DFT results

- CeNa3I6 (C2): r²SCAN+U absolute local spin moment on Ce including SOC 1.02 μB, total spin moment M_spin with spin–orbit coupling (SOC) 0.99 μB per formula unit
- TiPdCuIn (F-43m): HISS+SOC average volume per atom 16 Å³ per atom
- Al3Pd2Co (P-3m1): LDA (VWN) calculated E_gap 0.0 eV
- CaAgSn2 (I4/mmm): r²SCAN (remark: metallic, and in good metals electrons carry most of the heat) Pugh's ratio B/G 2.26, longitudinal speed of sound 3.58 km s⁻¹, vt 1.89 km s⁻¹, Debye sound velocity vD 2.11 km s⁻¹, TD 217 K, amorphous limit of the lattice thermal conductivity 0.49 W m-1 K-1
- calcium metavanadate (CaV2O6) (C2/m), holes: r²SCAN+SOC (remark: The holes are so heavy that they may hop rather than move in bands, which the calculation assumes) (PF/τ)_max (300 K) 19 ×10¹⁰ W/(m K² s), (PF/τ)_max (600 K) 22 ×10¹⁰ W/(m K² s), (PF/τ)_max (900 K) 22 ×10¹⁰ W/(m K² s)
- Sr2NiIrGa4 (Amm2): r²SCAN bare plasma frequency ωpl 3.87 eV, root-mean-square Fermi velocity 5.16 ×10⁵ m/s, λ × ρ0 18.2 ×10⁻¹⁶ Ω m², lowest free-carrier plasma energy 2.79 eV, maximum plasma frequency 4.82 eV, resistivity × MFP along the best axis 12.2 ×10⁻¹⁶ Ω m²
- skutterudite cobalt triarsenide (Im-3), holes: HSE06+SOC Seebeck coefficient at 300 K and a carrier concentration of 1e+18 cm⁻³ 228 μV K⁻¹, Seebeck coefficient at 300 K and a carrier concentration of 1e+19 cm⁻³ 83 μV K⁻¹, Seebeck coefficient at 300 K and a carrier concentration of 1e+20 cm⁻³ 25 μV K⁻¹
- C6H16Al2Cl4N2 (P-1): HSE06+D3 average volume per atom 11 Å³ per atom
- Li2SnF6 (P321), +1% biaxial strain in the (10-10) plane: GW (G0W0@PBEsol) calculated smallest direct gap 9.637 eV
- CrBa2N3 (P-1): r²SCAN elastic constant C24 -2.2 GPa, elastic constant C25 6.3 GPa, elastic constant C26 8.6 GPa, elastic constant C34 15.1 GPa, elastic constant C35 -7.9 GPa, elastic constant C36 0.9 GPa
- wurtzite gallium(III) nitride, fluorine in an interstitial position paired with a boron dopant on a gallium site (F_i–B_Ga): HSE (remark: B_Ga–F_i can rearrange into a lower defect; shallow levels aren't counted) lowest charge at which the defect is stable -1 e
- AgYP2S6 (P-31c), electrons: HSE06+SOC Seebeck coefficient at 600 K and a carrier concentration of 1e+18 cm⁻³ -714 μV K⁻¹, Seebeck coefficient at 600 K and a carrier concentration of 1e+19 cm⁻³ -516 μV K⁻¹, Seebeck coefficient at 600 K and a carrier concentration of 1e+20 cm⁻³ -317 μV K⁻¹, Seebeck coefficient at 600 K and a carrier concentration of 1e+21 cm⁻³ -119 μV K⁻¹
- BiScO3 (R3c), Sn on Bi's site, in the growth that favours it most: r²SCAN with HSE06 band edges defect formation enthalpy with the Fermi energy at midgap 1.34 eV
- In2AgY3 (P4/mmm): r²SCAN indium 5p occupation number per atom 2.3, occupied In 5p band center relative to the Fermi level -2.08 eV
- Y3Ba7S2 (Cmmm): GGA-PBEsol bulk modulus 20 GPa
- amorphous In2O3-Ga2O3 (molar ratio 66:34): r²SCAN+rVV10 (remark: a learned potential made the glass; this method failed its lab check; its conductivities tend to be low) kAF (T = 300 K) 0.790 W m-1 K-1, 300 K thermal diffusivity 0.314 mm²/s
- Ca3AlSb3 (Pnma): r²SCAN+rVV10 electron effective mass along [010] 0.14 mₑ, effective mass of electrons along the crystallographic a axis 0.69 mₑ, electron effective mass along the c axis 1.5 mₑ
- Heusler FeCo2Si: PBE0 enthalpy of formation -0.5 eV per atom; vs experiment: formation enthalpy -154 kJ/mol (powder, 298 K, high-temperature direct synthesis calorimetry)
- CrB-type niobium monoboride (Cmcm): HSE06+SOC intrinsic Seebeck coefficient at 300 K -11 μV K⁻¹, intrinsic Seebeck coefficient at 600 K -21 μV K⁻¹, intrinsic Seebeck coefficient at 900 K -29 μV K⁻¹
- Sr2Pt3AgGa4 (P-4m2): r²SCAN bulk modulus 97 GPa
- Sr2Na4GeP4 (Cc): r²SCAN+rVV10 energy separation between the two highest valence bands 0.07 eV
- CaSe2O5 (C2/c): GGA-PBEsol calculated E_gap 3.4 eV
- amorphous Al2O3–BaO (42.9 mol% Al2O3, 57.1 mol% BaO): r²SCAN+rVV10 (remark: a learned potential made the glass) minimum thermal conductivity at 300 K (Cahill-Pohl model) 0.77 W m-1 K-1, high-temperature minimum thermal conductivity (Cahill model) 0.84 W m-1 K-1, longitudinal sound velocity 4.72 km s⁻¹, transverse sound velocity vt 2.41 km s⁻¹
- Ga0.5In0.5P/In0.6875Al0.1875Ga0.125P interface (substrate: GaAs(001)): HSE06+SOC Ec(In0.6875Al0.1875Ga0.125P) - Ec(In0.5Ga0.5P) -0.00641 eV, Ev(In0.5Ga0.5P) - Ev(In0.6875Al0.1875Ga0.125P) 0.0286 eV, calculated band gap Eg of Ga0.5In0.5P 1.94 eV, calculated band gap Eg of In0.6875Al0.1875Ga0.125P 1.96 eV
- PtSiSb (P21/c), at 600 K: r²SCAN median mean free path of heat carriers 65 nm, median group velocity of heat-carrying phonons 2.4 km s⁻¹, median heat-carrier lifetime 26 ps
- Sn2HfSiO8 (Pmm2): r²SCAN-L (remark: doubtful: it includes the strain energy of another functional's geometry) ΔE relative to the Immm configuration 19.17 meV per atom
- WMnMg2O6 (R3): r²SCAN+U average atomic basin volume of magnesium from Bader analysis 4.7 Å³, average atomic basin volume of manganese from Bader analysis 10.0 Å³, average atomic basin volume of tungsten from Bader analysis 8.6 Å³, average atomic basin volume of oxygen from Bader analysis 13.5 Å³
- CdCaP2O7 (P-1): r²SCAN me* 0.53 mₑ
- Al3CuPtRu (Cmmm): GGA-PBEsol enthalpy of formation -0.7 eV per atom
- GaSc3K4O8 (R-3m): r²SCAN r2SCAN band gap without spin-orbit coupling 3.89 eV
- Nb3FeBi6O18 (P1): HSE calculated E_gap 3.6 eV
- RuScBa2O6 (Fm-3m): HSE (remark: not the ground state) DOS within ~0.4 eV of EF 0.000 states/eV per atom, largest on-site spin moment 1.817 μB; vs experiment: ordered moment 2.04 μB (for Ru, 3 K, neutron powder diffraction)